{"formula": "BaBi₂O₆", "sg": "No. 70", "xc": "DFT (r2SCAN)", "unit-cell parameter a [angstrom]": 7.960, "unit-cell parameter b [angstrom]": 8.137, "unit-cell edge length c [angstrom]": 19.29}
{"formula": "ilmenite NiTiO₃", "case": "Ti-site Mo (Mo(Ti)), 7.14% Mo", "xc": "DFT (r2SCAN)", "remark": "not the ground state; doubtful", "unit-cell parameter a [angstrom]": 5.028, "unit-cell edge length c [angstrom]": 13.76, "⟨d_NN⟩ (dopant site, 6-fold coordination) [angstrom]": 2.014, "atomic volume change ΔΩ/Ω_0 [%]": 0.347}
{"formula": "AcLaS₄", "case": "film, in (010) orientation,, about 8 Å thick (on the ordered crystal's own axes)", "xc": "DFT-PBEsol", "unit-cell parameter a [angstrom]": 7.607, "unit-cell parameter b [angstrom]": 8.040, "mean NN distance [angstrom]": 2.589, "thickness between the outermost atoms [angstrom]": 5.244}
{"formula": "YScTe₄", "sg": "No. 15", "xc": "DFT (r2SCAN)", "unit-cell parameter a [angstrom]": 7.058, "unit-cell parameter b [angstrom]": 14.29, "unit-cell edge length c [angstrom]": 7.522, "ρ [g/cm^3]": 5.996, "mean NN distance [angstrom]": 2.942, "angle β between the conventional lattice vectors a and c [deg]": 109.8}
{"formula": "VW₃Cr₄", "sg": "No. 123", "case": "vanadium-site Fe (Fe(V)), 1 in 4", "xc": "DFT (r2SCAN)", "remark": "doubtful: the cells may be in different spin or electronic states, so their differences needn't come from the stated change", "unit-cell parameter a [angstrom]": 2.997, "unit-cell edge length c [angstrom]": 11.95, "⟨d_NN⟩ (dopant site, 8-fold coordination) [angstrom]": 2.557, "atomic volume change ΔΩ/Ω_0 [%]": 0.795}
{"formula": "V₃B₄", "sg": "No. 71", "case": "+1% uniaxial strain along [100]", "xc": "DFT (r2SCAN)", "unit-cell parameter a [angstrom]": 2.998, "unit-cell parameter b [angstrom]": 3.018, "unit-cell edge length c [angstrom]": 13.14, "ρ [g/cm^3]": 5.477, "mean NN distance [angstrom]": 1.954, "shortest V–neighbor distance in the first coordination shell [angstrom]": 2.201, "expt.": "V3B4 (Immm): a = 2.986, b = 3.03, c = 13.18 Å (diffraction, on the paper's own axes); unstrained V3B4 (orthorhombic, Immm): density = 5.43 g/cm³ (theoretical density)"}
{"formula": "CClF3", "sg": "Cmc21", "case": "at 4 GPa", "xc": "HSE06+D3", "unit-cell parameter a [angstrom]": 6.605, "unit-cell parameter b [angstrom]": 9.004, "unit-cell edge length c [angstrom]": 4.392, "ρ [g/cm^3]": 2.656, "mean NN distance [angstrom]": 1.409, "shortest F–neighbor distance in the first coordination shell [angstrom]": 1.331}
{"formula": "LiAg₂NbSe₄", "sg": "No. 111", "xc": "hybrid DFT (HSE06)", "unit-cell parameter a [angstrom]": 6.189, "unit-cell edge length c [angstrom]": 6.404, "ρ [g/cm^3]": 4.275, "mean NN distance [angstrom]": 2.508, "average nearest-neighbor distance around Se (CN = 4) [angstrom]": 2.582}
{"formula": "Ga3PSb2", "sg": "I-4m2", "case": "at 1 GPa", "xc": "DFT (r2SCAN)", "unit-cell parameter a [angstrom]": 4.157, "unit-cell edge length c [angstrom]": 17.61, "ρ [g/cm^3]": 5.276, "mean NN distance [angstrom]": 2.518, "shortest P–neighbor distance in the first coordination shell [angstrom]": 2.435, "maximum distance from P to its first-shell neighbors [angstrom]": 2.435}
{"formula": "Sr2Bi2O5", "sg": "P21/c", "case": "Zn substituting for Bi, 1 in 8", "xc": "DFT (r2SCAN)", "unit-cell parameter a [angstrom]": 7.254, "unit-cell parameter b [angstrom]": 7.060, "unit-cell edge length c [angstrom]": 6.066, "⟨d_NN⟩ (dopant site, 4-fold coordination) [angstrom]": 1.989, "atomic volume change ΔΩ/Ω_0 [%]": -1.470}
{"formula": "PdNiInBi", "sg": "No. 99", "xc": "DFT (r2SCAN)", "unit-cell parameter a [angstrom]": 3.751, "unit-cell edge length c [angstrom]": 5.471, "ρ [g/cm^3]": 10.54, "mean NN distance [angstrom]": 2.647}
{"formula": "Zn₆S₃Se₂Te", "sg": "No. 156", "case": "Zn-site Cu (Cu(Zn)) (site 4 of 6), 1 in 18", "xc": "DFT (r2SCAN)", "unit-cell parameter a [angstrom]": 3.938, "unit-cell edge length c [angstrom]": 19.54, "⟨d_NN⟩ (dopant site, 4-fold coordination) [angstrom]": 2.370, "atomic volume change ΔΩ/Ω_0 [%]": -0.720}
{"formula": "D019 MoIr₃", "xc": "DFT (r2SCAN)", "unit-cell parameter a [angstrom]": 5.512, "unit-cell edge length c [angstrom]": 4.395, "ρ [g/cm^3]": 19.31, "mean NN distance [angstrom]": 2.713, "average nearest-neighbor distance around Ir (CN = 12) [angstrom]": 2.734, "expt.": "a = 5.487, c = 4.385 Å (polycrystal, X-ray powder diffraction)"}
{"formula": "Sn₃ZnTe₄", "sg": "No. 166", "xc": "DFT (r2SCAN)", "unit-cell parameter a [angstrom]": 4.393, "unit-cell edge length c [angstrom]": 42.98, "ρ [g/cm^3]": 6.463, "mean NN distance [angstrom]": 3.079}
{"formula": "TiNbAu", "sg": "No. 129", "xc": "DFT (r2SCAN)", "unit-cell parameter a [angstrom]": 3.334, "unit-cell edge length c [angstrom]": 9.302}
{"formula": "Sr2CaAl9", "sg": "R-3m", "xc": "DFT (r2SCAN)", "unit-cell parameter a [angstrom]": 5.749, "unit-cell edge length c [angstrom]": 27.04}